Task: estimate the hybrid DFT (HSE06) result for K2ZnAc2S5 (P3m1, No. 156).
Answer: computed least direct gap 2.99 eV

Task: estimate the MACE-MPA-0 (machine-learned potential) result for rock-salt ScS (Fm-3m, No. 225).
Answer: bulk modulus 105 GPa

Task: estimate the DFT-PBEsol result for hexagonal NbB2 (at 2 gigapascals).
Answer: density of states within about 0.2 eV of the Fermi level 0.336 states/eV per atom, mean Fermi velocity 8.302 10⁵ m/s, Drude plasma energy (mean over directions) 8.559 eV, Drude plasma energy (in the basal plane) 8.405 eV, Drude plasma energy (along c) 8.858 eV and resistivity times mean free path, ρλ (mean over directions) 6.011 10⁻¹⁶ Ω m²

Task: estimate the rigid-ion Morse (force field) result for MgZn2O3 (I-4m2, No. 119) ((100) in-plane biaxial strain of +1%).
Answer: energy relative to the unstrained cell 1.570 meV/atom and mean in-plane stress, positive in tension 2.146 GPa

Task: estimate the r²SCAN+rVV10 result for CsHoZnSe3 (Cmcm, No. 63).
Answer: density 5.67 g/cm³ and energy above competing phases -29 meV/atom
In the lab, it shows a density of 5.604 g/cm³ (orthorhombic, 153 K, calculated from lattice parameters).

Task: estimate the DFT-PBEsol result for LuCo3B2 (P6/mmm, No. 191).
Answer: elastic constant C33 349.5 GPa, elastic constant C44 151.7 GPa, highest zone-centre vibration of the computed cell 680.3 cm⁻¹, Poisson's ratio (Hill average) 0.255, longitudinal speed of sound in a polycrystal 6.456 km/s and transverse speed of sound in a polycrystal 3.703 km/s

Task: estimate the r²SCAN+U result for CdMn2O4 (I41/amd).
Answer: density 5.66 g/cm³ and energy above competing phases -20 meV/atom

Task: estimate the DFT-PBE result for LaRh2In (Fm-3m, No. 225).
Answer: net magnetic moment 0.00 μB per atom

Task: estimate the DFT (r2SCAN) result for FeSi-type RuSi (P213, No. 198) ((001) in-plane biaxial strain of -0.75%).
Answer: computed smallest direct gap 0.397 eV
As measured, unstrained RuSi (P213) has a band gap of 0.26 eV (electrical transport).

Task: estimate the DFT-PBE result for CsFe2O3F (P6322, No. 182).
Answer: largest atomic moment 3.16 μB, magnetisation 0.00 T and lead of parallel spins over the best other order -666 meV per magnetic atom

Q: What does PBEsol against the same mixture give for CaAg5P (P4/nmm, No. 129) (compare: mixture)?
A: The energy in PBEsol above the mixture of its competing phases is 49 meV per atom.

Task: estimate the HSE06+D3 result for GeTe (P63mc).
Answer: electronic permittivity 8.34, lowest optical vibration at Γ -22 cm⁻¹ and highest vibration at Γ, with the longitudinal shift 239 cm⁻¹
When GeTe (R3m) is measured, the electronic permittivity is 36 (295 K).

Task: estimate the hybrid DFT (HSE06) result for Ca3GeS4 (R3m).
Answer: computed least direct gap 1.62 eV, density 2.89 g/cm³ and energy above competing phases 33 meV/atom

Task: estimate the r²SCAN+D3 result for SiH4 (I-42m, No. 121).
Answer: lattice energy 19.8 kJ/mol

Q: What does r²SCAN+U give for Ca2FeZrO6 (P21/c, No. 14) (remark: the magnetic order is undecided)?
A: The largest atomic moment is 3.47 μB, the magnetisation is 0.39 T, the size of the spin polarisation at Fermi level is 100 % and the lead of parallel spins over the best other order is 3.9 meV per magnetic atom.

Q: What does DFT (LDA) give for GaP ((001) in-plane biaxial strain of -1%)?
A: The hole mass (harmonic mean over directions) is 0.201 m_e, the energy relative to the unstrained cell is 1.839 meV/atom and the mean in-plane stress, positive in tension is -1.503 GPa.
Measurements on unstrained GaP (F-43m) find a hole mass of 0.5 m_e (298 K).

Q: What does DFT (r2SCAN) give for Ca4AsCl5 (P-3m1)?
A: The density is 2.40 g/cm³, the energy above competing phases is 11 meV/atom and the cohesive energy is 4.20 eV/atom.

Task: estimate the MACE-MPA-0 (machine-learned potential) result for Ta2VMoC2 (P3m1, No. 156).
Answer: lowest optical phonon at the zone centre (negative if imaginary) 68.60 cm⁻¹

Task: estimate the PET-OMAD-S (machine-learned potential) result for Mo.
Answer: Poisson's ratio (Hill average) 0.341, longitudinal speed of sound in a polycrystal 6.060 km/s, transverse speed of sound in a polycrystal 2.981 km/s and elastic Debye temperature 401.1 K
In the lab, it shows a Poisson's ratio of 0.32 (bcc, 298 K), a longitudinal speed of sound of 6.3 km/s, a transverse speed of sound of 3350 m/s (298 K) and a Debye temperature of 450 K (calorimetric, low-temperature limit).

Task: estimate the DFT (r2SCAN) result for GdZnSn2 (P4/nmm, No. 129).
Answer: largest atomic moment 7.14 μB, magnetisation 0.00 T, size of the spin polarisation at Fermi level 0.0 % and lead of parallel spins over the best other order -9 meV per magnetic atom

Task: estimate the DFT-PBEsol result for tetragonal GeO2 ((001) in-plane biaxial strain of -1.2%).
Answer: volume 9.3 Å³ per atom
In the lab, unstrained GeO2 (P42/mnm) shows a volume of 9.26 Å³/atom (diffraction).

Q: What does PET-OMAD-S (machine-learned potential) give for Ti2TaAl5 (P4/mmm, No. 123)?
A: The lowest optical phonon at the zone centre (negative if imaginary) is 134.1 cm⁻¹.

Task: estimate the PBE+U result for Cu2SiO3 (Cmc21, No. 36).
Answer: mean electron effective mass 0.62 electron masses

Q: What does hybrid DFT (HSE06) give for YO(OH) (P21/m, No. 11)?
A: The computed least direct gap is 5.84 eV.